DFT results

crystal, space group, system, method, remark, result, measured
amorphous W50B40Ti10, -, -, r2SCAN, a learned potential made the glass; this method failed its lab check, total thermal conductivity κ at 300 K 4.56 W/(m K); thermal conductivity due to electrons at 300 K 4.09 W/(m K); phononic thermal conductivity k_ph at 300 K 0.48 W/(m K), -
CaMnMo2O8 (calcium manganese molybdenum oxide), "I-4m2, #119", -, r²SCAN+U, -, antiferromagnetic ordering temperature 4.0 K; magnetic ordering temperature in the mean-field approximation 5.3 K; Curie–Weiss temperature -6.2 K; magnon band width 0.58 meV; speed of the fastest magnons 0.30 km s⁻¹, -
Ti7Te12 (titanium telluride), "P-1, #2", -, r²SCAN+rVV10, -, magnetization M 0.00 μB/atom, -
VTe4 (vanadium telluride), "P4/mcc, #124", -, r²SCAN+rVV10, -, magnetization M 0.00 μB/atom, -
Na2BiAsSe4, "P2/m, #10", -, r²SCAN+rVV10, -, splitting of the top two valence bands 0.15 eV, -
HfS3, P21/m, -, r²SCAN+rVV10, -, formation enthalpy -1.39 eV/atom, -
K2Cu4Am4S9 (potassium copper americium sulfide), "C2/m, #12", -, r2SCAN, -, K 3p orbital occupancy per atom 6.0; normalized first moment of the occupied K 3p projected density of states about E_F -14.08 eV; Cu 3d orbital occupancy per atom 9.7; normalized first moment of the occupied Cu 3d projected density of states about E_F -2.33 eV; Am 6d orbital occupancy per atom 2.1; Am 5f orbital occupancy per atom 6.5, -
YAG (Y3Al5O12), "Ia-3d, #230", "Ta(Al) center, Wyckoff position 16a (0, 0, 0)", DD-RSH-CAM, further charges may be stable, ZPL for capture of a valence-band hole (initial charge state +1) 5.58 eV; relaxation energy for hole capture in charge state +1 1.26 eV; avg. phonon energy (h⁺ capture at q = +1) 87 meV; lower limit on the Huang–Rhys factor for hole capture by a center of charge +1 14.5; classical hole capture barrier (q = +1) 3.71 eV; PL band maximum ħω_max for radiative capture of a VBM hole in charge state +1 4.32 eV, -
Bi4Se3 (bismuth selenide), "R-3m, #166", -, rVV10, without LO-TO splitting, highest optical phonon frequency at Γ 156 cm⁻¹, -
"α-Ti3AlC2(0001) on fcc Cu(100), lattice match 3", -, -, r²SCAN+rVV10, -, work of separation W_sep 4.28 J/m^2; shortest nearest-neighbour distance across the interface 2.55 angstrom; work function difference (Ti3AlC2 minus Cu) 0.284 eV, -
AgCu2PS4, "Pmn2_1, #31", under uniaxial strain of +1.6% in the [010] direction, GW (G0W0 from HSE06), -, calculated VBM–CBM gap 2.47 eV, -
MoGe (molybdenum germanide), "Pnma, #62", -, PET-MAD-S 1.6 (machine-learned potential), -, formation enthalpy -0.01 eV/atom, -
Mg2ZnI6, C2/m, -, r²SCAN+D4, -, atomic volume 34.2 A^3/atom, -
VRu2Ir intermetallic, "Ama2, #40", -, r2SCAN, -, mean net atomic charge of V from Bader analysis 1.24 e; mean net atomic charge of Ru from Bader analysis -0.25 e; mean net atomic charge of Ir from Bader analysis -0.74 e, -
Zn2GeSiP4, "I-4, #82", V(Ge) center, HSE06, further charges may be stable, trap level E_t − E_v (2+/+) 0.43 eV; trap depth E_c − E_t (2+/+) 1.45 eV; trap level E_t − E_v (+/0) 0.71 eV; donor ionization energy (+/0) 1.17 eV; trap level E_t − E_v (0/3-) 1.76 eV; trap depth E_c − E_t (0/3-) 0.13 eV, -
KNaTl2Cl4, P2/m, on the lattice of KNaTl2Br4, HSE06+BSE, -, BSE refractive index at 589 nm 2.040, -
SrPuH2Cl8, "C2/m, #12", -, r²SCAN+rVV10, -, avg. Bader vol. (Sr) 19.6 Å^3; avg. Bader vol. (Pu) 18.0 Å^3; avg. Bader vol. (H) 3.2 Å^3; avg. Bader vol. (Cl) 33.5 Å^3, -
Cs2WBr4F2, "C2/m, #12", -, r²SCAN+U+rVV10 shifted to the HSE06 gap, -, calculated absorption onset energy minus bandgap 1.08 eV; coefficient of direct absorption for 589 nm light 0.00 per μm; ideal solar conversion efficiency of a 0.5 micron thick PV cell without phonon-assisted absorption 5.2 %, -
V3N (vanadium nitride), "P6_322, #182", -, r2SCAN, -, atomic volume 11.4 A^3/atom, -
SrBi4Cu3O12 (strontium bismuth copper oxide), "Im-3, #204", -, r²SCAN+U, -, partial DOS of Sr 4d states at E_F per eV and Sr atom 0.004; partial DOS of Bi 6s states at E_F per eV and Bi atom 0.14; partial DOS of Bi 6p states at E_F per eV and Bi atom 0.024; partial DOS of Cu 3d states at E_F per eV and Cu atom 0.089; partial DOS of O 2p states at E_F per eV and O atom 0.12, -
Au, R-3m, -, r2SCAN, -, rigidity modulus 22.3 GPa; E 63.8 GPa; ν 0.43; density ρ 18.6 g/cm^3; K 153 GPa; A_U 0.41, "Au (Fm-3m): shear modulus = 27 GPa (approximate value), Poisson's ratio = 0.42, density = 19.32 g/cm³ (cast), bulk modulus = 171 GPa; Au (fcc, Fm-3m): Young's modulus = 78 GPa"
CsAlP2TeS6, C2, -, r²SCAN+rVV10, -, Cs 5p orbital occupancy per atom 6.0; mean energy of the filled cesium 5p states measured from the valence band edge -7.69 eV; Al 3p orbital occupancy per atom 1.7; P 3p orbital occupancy per atom 2.9; Te 5s orbital occupancy per atom 1.8; mean energy of the filled tellurium 5s states measured from the valence band edge -10.27 eV, -
Sc3AsSe6, "P1, #1", -, r²SCAN+rVV10, -, atomic volume 24.3 A^3/atom, -
Pt7Sb (platinum antimonide), "Fm-3m, #225", -, PBEsol + SOC, -, electron–phonon coupling constant λ 0.46; share of the total EPC constant due to the three lowest-frequency phonon branches 31 %; superconducting transition temperature 0.44 K; T_c^aniso 0.50 K; T_c^McMillan 0.52 K; Allen–Dynes T_c 0.53 K, -
film of cubic TiN(100) on cubic GaN(100), -, -, r²SCAN+rVV10 with HSE06 band edges, this method failed a lab check: a barrier's change between two metals on one substrate, φ_Bn 1.22 eV; φ_Bp 1.78 eV, TiN on GaN: Schottky barrier for electrons = 0.61 eV
AgTeSe4, "P2/c, #13", -, r²SCAN+rVV10, -, Se 4p orbital occupancy per atom 4.3; normalized first moment of the occupied Se 4p projected density of states about E_F -3.37 eV, -
Al5P2As3, I-4m2, at 6 GPa, r2SCAN, -, lowest zone-center optical phonon frequency (negative if imaginary) 79.04 cm⁻¹; mean electronic dielectric constant ε_∞ 7.717; orientationally averaged refractive index in the long-wavelength limit 2.778, -
hexagonal tungsten bronze-type AlF3, -, conduction electrons, r²SCAN + SOC, -, S at carrier concentration 1e+18 cm⁻³ and T = 900 K -567 μV K⁻¹; S at carrier concentration 1e+19 cm⁻³ and T = 900 K -370 μV K⁻¹; S at carrier concentration 1e+20 cm⁻³ and T = 900 K -183 μV K⁻¹, -
neodymium orthoferrite (NdFeO3), -, -, r²SCAN+U, -, root mean square displacement (RMSD) of O along the crystallographic a axis at 298 K 0.078 angstrom; root-mean-square displacement of oxygen atoms along b at 298 K 0.077 angstrom; square root of the c-axis mean-square displacement (MSD) of O at 298 K 0.077 angstrom, -
C8H16B2CaN4, "Ccce, #68", -, r²SCAN+rVV10, -, B 2p orbital occupancy per atom 2.8; mean energy of the filled boron 2p states measured from the valence band edge -0.49 eV; C 2p orbital occupancy per atom 2.8; mean energy of the filled carbon 2p states measured from the valence band edge -4.91 eV; N 2p orbital occupancy per atom 3.6; mean energy of the filled nitrogen 2p states measured from the valence band edge -3.85 eV, -
Li3CuF7 (lithium copper fluoride), "Cm, #8", -, HSE06, -, calculated VBM–CBM gap 0.91 eV, -
α-Zr(SO4)2, -, -, r2SCAN, -, energy above the hull (EAH) 0.0 meV/atom; cohesion energy 5.16 eV/atom; density ρ 3.63 g/cm^3, "density = 3.68 g/cm³ (α, single crystal, X-ray density, X-ray diffraction)"